Formula	Space group	Functional	Mn²⁺ emission energy [eV]
CaB2O4-I	-	a hybrid's calculation of manganese's light (HSE06 ΔSCF on r2SCAN+U's structure, scaled to measurement)	2.341
Ag2Cd3Cl8	C2/m	a hybrid's calculation of manganese's light (HSE06 ΔSCF on r2SCAN+U's structure, scaled to measurement)	1.825
LuZnBe(PO4)F4	Cm	a hybrid's calculation of manganese's light (HSE06 ΔSCF on r2SCAN+U's structure, scaled to measurement)	2
CaAl2O4	P63	a hybrid's calculation of manganese's light (HSE06 ΔSCF on r2SCAN+U's structure, scaled to measurement)	2.147
BaMg2O3	Cmc21	a hybrid's calculation of manganese's light (HSE06 ΔSCF on r2SCAN+U's structure, scaled to measurement)	2.155
Ca2ZrSi4O12	P21/m	a hybrid's calculation of manganese's light (HSE06 ΔSCF on r2SCAN+U's structure, scaled to measurement)	2.145
modified spinel Zn2SiO4	-	a hybrid's calculation of manganese's light (HSE06 ΔSCF on r2SCAN+U's structure, scaled to measurement)	1.71
Ca3Ta2O8	I41/a	a hybrid's calculation of manganese's light (HSE06 ΔSCF on r2SCAN+U's structure, scaled to measurement)	2.333